compound & method & conventional cell volume \\
\hline
K2LiVO4 (C2/m, Z = 4, diffraction) & experiment & 487.6 Å³, or 15.24 Å³ per atom \\
LaNi2Ge2 (CeAl2Ga2 type, I4/mmm, 10 atoms per cell) & experiment & 173.9 Å³, or 17.39 Å³ per atom \\
Mn2Sb (tetragonal Cu2Sb-type, P4/nmm, Z = 2) & experiment & 109 Å³, or 18.17 Å³ per atom \\
MgTiO3 (R-3, hexagonal axes, Z = 6, diffraction) & experiment & 307.4 Å³, or 10.25 Å³ per atom \\
CuS (P63/mmc, Z = 6, diffraction) & experiment & 204.4 Å³, or 17.04 Å³ per atom \\
Cs2NaErCl6 (elpasolite (cubic K2NaAlF6 type), Fm-3m, 40 atoms per cell, powder X-ray diffraction) & experiment & 1226 Å³, or 30.66 Å³ per atom \\
BaGe4O9 (P3, 42 atoms per cell, diffraction) & experiment & 553.3 Å³, or 13.17 Å³ per atom \\
Eu2B5BrO9 (Pnn2, 68 atoms per cell, diffraction) & experiment & 848.9 Å³, or 12.48 Å³ per atom \\
TbB6 (CaB6 type, Pm-3m, 7 atoms per cell) & experiment & 68.92 Å³, or 9.85 Å³ per atom \\
Co (hcp, P63/mmc, 2 atoms per cell, 298 K) & experiment & 22.2 Å³, or 11.10 Å³ per atom \\
Cu2Hg2SF6 (cubic, Fd-3m, Z = 8) & experiment & 1237 Å³, or 14.06 Å³ per atom \\
CoSb2O6 (P42/mnm, 18 atoms per cell, diffraction) & experiment & 200.5 Å³, or 11.14 Å³ per atom \\
CsLiP2O6 (Fdd2, Z = 32, 296 K, diffraction) & experiment & 4861 Å³, or 15.19 Å³ per atom \\
KBC9N3F5 (P21/c, Z = 4, 123 K, diffraction) & experiment & 1113 Å³, or 14.65 Å³ per atom \\
RbVO3 (Pbcm, 20 atoms per cell, diffraction) & experiment & 343.5 Å³, or 17.18 Å³ per atom \\
HgTi3 (A15, Pm-3n, Z = 2, gamma phase, listed for 540-760 C) & experiment & 139.7 Å³, or 17.46 Å³ per atom \\
Tl2Cd2(SO4)3 (langbeinite, P213, 76 atoms per cell) & experiment & 1120 Å³, or 14.74 Å³ per atom \\
Ca3Ge2As4 (P21/c, Z = 4, diffraction) & experiment & 878.9 Å³, or 24.41 Å³ per atom \\
HfSiSe (tetragonal, P4/nmm, 6 atoms per cell) & experiment & 109.6 Å³, or 18.27 Å³ per atom \\
KYb3F10 (P63mc, Z = 4, diffraction) & experiment & 744.1 Å³, or 13.29 Å³ per atom \\
V2ZnO4 (Fd-3m, Z = 8, diffraction) & experiment & 594.6 Å³, or 10.62 Å³ per atom \\
Cs2(AuBr2)(AuI4) (tetragonal distorted perovskite, I4/mmm, 20 atoms per cell, powder X-ray diffraction) & experiment & 785.7 Å³, or 39.29 Å³ per atom \\
Y4Ga12Fe (Im-3m, 34 atoms per cell, 298 K, diffraction) & experiment & 628.3 Å³, or 18.48 Å³ per atom \\
Lu4CdIr (F-43m, Z = 16, Guinier powder X-ray diffraction) & experiment & 2354 Å³, or 24.52 Å³ per atom \\